First-principles data

[DFT-PBEsol] La4PtSe3 (lanthanum platinum selenide) (Cmmm), uniaxially strained by -1% along [010]: volume per atom = 27 Å³/atom
[DFT-PBEsol] Au2Ag2CsRbP2 (C2): volume per atom = 31 Å³/atom
[r2SCAN+rVV10] C4O8N8Cl4 (P21/c): volume per atom = 14 Å³/atom; vs observed: volume = 14.42 Å³/atom (150 K, diffraction)
[rMS-RPBEl] TiAuCuZn intermetallic (F-43m): volume per atom = 15 Å³/atom
[r2SCAN+D3(BJ)] C6H14S5 (C2), under 3 GPa: volume per atom = 10 Å³/atom
[PET-MAD-S 1.6+D3(BJ) (machine-learned potential)] CdAg2GeS4 (I-42m): volume per atom = 23 Å³/atom
[DFT-r2SCAN] In3Al8BiP12 (indium aluminum bismuth phosphide) (P1): volume per atom = 23 Å³/atom
[DFT-r2SCAN] Ni2TaAl intermetallic (Fm-3m): volume per atom = 13 Å³/atom
[DFT-r2SCAN] BaLaZn2In2 intermetallic (P-3m1): volume per atom = 29 Å³/atom
[DFT-PBEsol] Sc3InN4 (P4/mmm), +1% uniaxial strain along [001]: volume per atom = 12 Å³/atom
[r2SCAN+U] CoUO4 (cobalt uranium oxide) (Imma): volume per atom = 12 Å³/atom; vs observed: volume = 12.23 Å³/atom (diffraction)
[r2SCAN+rVV10] In2RuMoSe6 (indium ruthenium molybdenum selenide) (P1): volume per atom = 24 Å³/atom
[DFT-r2SCAN] rock-salt ScN: volume per atom = 11 Å³/atom; vs observed: volume = 11.46 Å³/atom (diffraction)
[DFT-r2SCAN] Hf5SnGe2 (hafnium tin germanide) (I4/mcm): volume per atom = 20 Å³/atom
[DFT-PBEsol] Cs2PbCl2At2 (I4/mmm): volume per atom = 44 Å³/atom
[r2SCAN+rVV10] C24H24MnN2O8 (P-1): volume per atom = 9 Å³/atom